Calculated properties

Na2BeF4 (R-3); r2SCAN, of the electrons alone, at long wavelengths; birefringence δ 0.004; refractive index 1.315
NbTeSe (Pmma); PET-OMat, harmonic (on a structure that the potential relaxed and DFT didn't); lowest Γ-point optical phonon frequency from a machine-learned potential (negative if imaginary) 21 1/cm; highest zone-centre mode wavenumber from an ML force field neglecting LO/TO splitting 273 1/cm; lowest phonon frequency at cell-doubling wavevectors from a machine-learning potential (negative if imaginary) 15 1/cm; MLIP minimum phonon frequency ω_min (negative if imaginary, otherwise 0) 0 1/cm; highest phonon frequency from a machine-learned interatomic potential 273 1/cm; average vibrational frequency calculated with a machine-learned force field 143 1/cm
monoclinic NiPd2PtSi4 (No. 6), +1.12% shear strain between [001] and [010]; SevenNet-0 (machine-learned potential); E_strained − E_unstrained 0.236 meV/atom; shear stress τ 0.465 GPa
triclinic BeBiCl5 (No. 2); r2SCAN+rVV10; volumetric mass density 3.78 g/cm3; energy above the convex hull of competing phases 1 meV/atom; atomization energy per atom 3.28 eV per atom
rock-salt BaS (No. 225), +1.5% biaxial strain in the (111) plane, other dimensions held; PBE0; theoretical minimum direct energy gap 4.126 eV [measured: unstrained BaS (NaCl structure, Fm-3m): smallest direct gap = 3.94 eV (2 K, at X)]
tetragonal PdO (P42/mmc); DFT-PBEsol; B0 184 GPa
Sc3BeC4 (Immm); DFT (r2SCAN); formation energy from the elements -0.50 eV per atom
Al2AsSb (P-4m2), -2% biaxial strain in the (001) plane; DFT-PBE; E_strained − E_unstrained 6.449 meV/atom; average in-plane normal stress (+ tensile, − compressive) -1.945 GPa
orthorhombic AlFe2B2 (No. 65); DFT (r2SCAN); net spin moment 0.60 μB per atom [measured: saturation moment per atom = 0.48 μB (2 K, saturation magnetisation)]
trigonal Al3PAs2 (No. 156), -1% biaxial strain in the (10-10) plane; WC; electron effective mass m* 0.31 m_0
tetragonal TaAs (No. 109); DFT-PBE; V/N 17.6 Å3/atom
rhombohedral KMgO3H3 (No. 146); r2SCAN+rVV10; volumetric mass density 2.50 g/cm3; energy above the convex hull of competing phases 54 meV/atom; atomization energy per atom 3.99 eV per atom
MnP-type PdSi (Pnma); DFT-PBEsol; volumetric mass density 7.681 g/cm3; average nearest-neighbor distance 2.434 Å; unit-cell parameter a 5.587 Å; b 3.419 Å; lattice constant c 6.089 Å; mean distance between the palladium site and the 10 closest atoms 2.653 Å [measured: density = 7.62 g/cm³ (MnP type, X-ray density), a = 5.599, b = 3.381, c = 6.133 Å (diffraction, on the paper's own axes)]
tetragonal Pb2MgS2Se (No. 139); DFT (r2SCAN); directional harmonic mean hole mass ⟨1/mh*⟩⁻¹ 0.422 m_0
rock-salt RbF; DFT-PBE; electron effective mass m* 0.48 m_0
orthorhombic AuLiS (No. 67); HSE06+D3; net spin moment 0.00 μB per atom